Calculated properties

When LaMn2Ga2 [I4/mmm] is calculated with MACE-MPA-0 (machine-learned potential) (remark: not the ground state), the lowest q = 0 optical phonon frequency ν_opt (minus sign if imaginary) is 80.43 cm^-1.
We ran r²SCAN on KBaHgAs [F-43m] and found that its lowest q = 0 optical phonon frequency ν_opt (minus sign if imaginary) is 54.22 cm^-1, its mean κ_lat (T = 300 K) is 0.519 W m-1 K-1 and its directionally averaged lattice thermal conductivity at room temperature without isotope scattering is 0.520 W m-1 K-1.
We ran PBEsol on orthorhombic Ag3Sn (-1% equibiaxial strain in (001)) and found that its lowest q = 0 optical phonon frequency ν_opt (minus sign if imaginary) is 61.17 cm^-1.
When Ba2MgO3 [Immm] is calculated with SevenNet-0 (machine-learned potential), the lowest q = 0 optical phonon frequency ν_opt (minus sign if imaginary) is -243.1 cm^-1.
When YSc2GaN4 [Cmmm] (-2.4% equibiaxial strain in (001)) is calculated with r²SCAN, the lowest q = 0 optical phonon frequency ν_opt (minus sign if imaginary) is 121.9 cm^-1.
When BaMgPH [P63mc] (-3% biaxial strain in the (0001) plane) is calculated with PBEsol+D3(BJ)+SOC, the lowest q = 0 optical phonon frequency ν_opt (minus sign if imaginary) is 70.31 cm^-1.
We ran HSE06 on ZrW2Mo5 [I4/mmm] (on the lattice of TaW2Mo5) and found that its lowest q = 0 optical phonon frequency ν_opt (minus sign if imaginary) is 126.6 cm^-1.
We ran PBEsol on ordered Mg0.5Cd0.5S0.5Te0.5 [P3m1] and found that its lowest q = 0 optical phonon frequency ν_opt (minus sign if imaginary) is 38.01 cm^-1, its mean κ_lat (T = 300 K) is 6.505 W m-1 K-1, its lattice thermal conductivity κ⊥ (normal to c) at room temperature is 6.740 W m-1 K-1, its lattice thermal conductivity in the c direction at room temperature is 6.035 W m-1 K-1 and its directionally averaged lattice thermal conductivity at room temperature without isotope scattering is 6.703 W m-1 K-1.
We ran PET-OMAD-S (machine-learned potential) on W3TiCN3 [P4mm] and found that its lowest q = 0 optical phonon frequency ν_opt (minus sign if imaginary) is 66.12 cm^-1.
When Nb2Ni [I4/mcm] is calculated with PBEsol, the lowest q = 0 optical phonon frequency ν_opt (minus sign if imaginary) is 94.30 cm^-1, the e-ph resistivity at room temperature (I ∥ ab) is 68.48 μΩ·cm, the e-ph resistivity at room temperature (I ∥ c) is 50.41 μΩ·cm, the total EPC strength λ is 0.929 and the electronic mean free path ℓ at room temperature is 1.553 nm.
When ferroelectric orthorhombic hafnia (-2% equibiaxial strain in (100)) is calculated with PBEsol, the lowest q = 0 optical phonon frequency ν_opt (minus sign if imaginary) is 129.3 cm^-1, the mean κ_lat (T = 300 K) is 13.71 W m-1 K-1 and the directionally averaged lattice thermal conductivity at room temperature without isotope scattering is 13.76 W m-1 K-1. As measured, unstrained HfO2 (monoclinic, P21/c) has a thermal conductivity of 1.14 W/(m K).
We ran rigid-ion Morse (force field) on CuAlSn2O6 [R3] and found that its lowest q = 0 optical phonon frequency ν_opt (minus sign if imaginary) is 81.87 cm^-1.
When Hg3Se2Te [P3m1] is calculated with r²SCAN, the lowest q = 0 optical phonon frequency ν_opt (minus sign if imaginary) is 16.77 cm^-1.
We ran HSE06 on NaMoAl2F6 [Fm-3m] (at the lattice parameters of NaMoTl2F6) and found that its lowest q = 0 optical phonon frequency ν_opt (minus sign if imaginary) is -133.3 cm^-1.
When SrZrAg2Zn2 [P-3m1] is calculated with HSE06, the lowest q = 0 optical phonon frequency ν_opt (minus sign if imaginary) is 71.49 cm^-1.
When RhNi3 [I4/mmm] (at the lattice parameters of CoNi3) is calculated with r²SCAN, the lowest q = 0 optical phonon frequency ν_opt (minus sign if imaginary) is 219.2 cm^-1.
When Hf4CO3 [P4/mmm] is calculated with MACE-MPA-0 (machine-learned potential), the lowest q = 0 optical phonon frequency ν_opt (minus sign if imaginary) is -62.04 cm^-1.
We ran PET-OMat-S (machine-learned potential) on AsNiO3 [Pnma] (remark: not the ground state) and found that its lowest q = 0 optical phonon frequency ν_opt (minus sign if imaginary) is 47.71 cm^-1.
We ran vdW-DF2 on Ba4AgAs [P2/m] and found that its lowest q = 0 optical phonon frequency ν_opt (minus sign if imaginary) is 11.11 cm^-1.
When MoWCoAl6 [P2] is calculated with PET-OMat-S (machine-learned potential), the lowest q = 0 optical phonon frequency ν_opt (minus sign if imaginary) is -60.21 cm^-1.
When RuCo2Ga [Fm-3m] (at the lattice parameters of FeCo2Ga) is calculated with PBEsol, the lowest q = 0 optical phonon frequency ν_opt (minus sign if imaginary) is 213.8 cm^-1.
We ran LDA on C3S2 [Cmce] (at 2 GPa) and found that its lowest q = 0 optical phonon frequency ν_opt (minus sign if imaginary) is 43.58 cm^-1.
We ran PBEsol on BeZnS2 [P-4m2] (-3% equibiaxial strain in (001)) and found that its lowest q = 0 optical phonon frequency ν_opt (minus sign if imaginary) is 140.4 cm^-1.
We ran r²SCAN on BaAl2S2Se2 [Cccm] and found that its lowest q = 0 optical phonon frequency ν_opt (minus sign if imaginary) is 35.71 cm^-1, its mean κ_lat (T = 300 K) is 2.544 W m-1 K-1 and its directionally averaged lattice thermal conductivity at room temperature without isotope scattering is 2.576 W m-1 K-1.
When Mg3Ir2Cu [Cmmm] is calculated with HSE06, the lowest q = 0 optical phonon frequency ν_opt (minus sign if imaginary) is 70.29 cm^-1.
When 9R-zinc sulphide [R3m] is calculated with r2SCAN+D4, the lowest q = 0 optical phonon frequency ν_opt (minus sign if imaginary) is 65.38 cm^-1, the one-third of the trace of the high-frequency dielectric tensor is 5.403, the polarization-averaged long-wavelength refractive index is 2.324 and the optical birefringence (extraordinary minus ordinary) is 0.015. In the lab, ZnS (phase not stated) shows an electronic permittivity of 5.13 (single crystal, square of refractive index extrapolated to long wavelength, prism refraction) and a refractive index of 2.368 (single crystal, at 589.3 nm, 300 K). In the lab, ZnS (wurtzite, P63mc) shows a size of the birefringence of 0.004 (single crystal, at 1400 nm).
When Li3BiS4 [I-42m] is calculated with r²SCAN, the lowest q = 0 optical phonon frequency ν_opt (minus sign if imaginary) is 96.81 cm^-1.
When Be3Zn3S5Se [P3m1] (-1% equibiaxial strain in (0001)) is calculated with r²SCAN, the lowest q = 0 optical phonon frequency ν_opt (minus sign if imaginary) is 47.55 cm^-1, the one-third of the trace of the high-frequency dielectric tensor is 5.350, the polarization-averaged long-wavelength refractive index is 2.313 and the optical birefringence (extraordinary minus ordinary) is 0.046.
When K2Ag2TiS4 [C222] is calculated with HSE12s+SOC, the lowest q = 0 optical phonon frequency ν_opt (minus sign if imaginary) is 11.45 cm^-1.
When W4Nb3Mo [Cm] (+0.75% biaxial strain in the (001) plane) is calculated with PBEsol, the lowest q = 0 optical phonon frequency ν_opt (minus sign if imaginary) is 142.4 cm^-1.
When spinel zinc gallate [Fd-3m] (uniaxial [111] strain of -0.5%) is calculated with PBEsol, the lowest q = 0 optical phonon frequency ν_opt (minus sign if imaginary) is 126.7 cm^-1, the one-third of the trace of the high-frequency dielectric tensor is 4.242, the polarization-averaged long-wavelength refractive index is 2.060 and the optical birefringence (extraordinary minus ordinary) is -0.005. Experimentally, unstrained ZnGa2O4 (Fd-3m) has an electronic permittivity of 3.78 (single crystal, infrared ellipsometry). Experimentally, unstrained ZnGa2O4 (spinel, Fd-3m) has a refractive index of 1.936 (single crystal, at 800 nm, ellipsometry).
We ran r²SCAN on ordered In0.25Al0.75As0.25P0.75 [Amm2] and found that its lowest q = 0 optical phonon frequency ν_opt (minus sign if imaginary) is 62.12 cm^-1.